DFT results

Compound; Symmetry; Case; Theory; Remark; Highest zone-center phonon frequency [cm-1]; experiment
scheelite-type CaMoO₄; -; -; PET-OMAD-S (machine-learned potential); without LO-TO splitting; 862; highest zone-centre phonon 877 cm⁻¹ (Raman spectroscopy)
CaF2-type Al₂Pt; -; -; GGA-PBEsol; without LO-TO splitting; 299; -
rhombohedral AlCdInO₄; R3m, rhombohedral; -; GGA-PBEsol; without LO-TO splitting; 667; -
monoclinic Lu₂N₆ReTa; Pc, monoclinic; -; r2SCAN+rVV10; without LO-TO splitting; 945; -
cubic CsF; Pm-3m, cubic; same cell size and shape as TlF; GGA-PBEsol; without LO-TO splitting; 187; CsF (Fm-3m): highest zone-centre phonon 127 cm⁻¹ (film, far-infrared transmission)
rhombohedral LiTe₂Y; R-3m, rhombohedral; -; GGA-PBEsol; without LO-TO splitting; 224; -
hexagonal RhRu₃; P-6m2, hexagonal; -; GGA-PBEsol; without LO-TO splitting; 271; -
gray antimony (Sb); -; under 2 GPa pressure; PET-OMAD-S (machine-learned potential); without LO-TO splitting; 125; Sb (R-3m): highest zone-centre phonon 150 cm⁻¹ (at room temperature, by Raman spectroscopy, on crystalline antimony of 99.999% purity)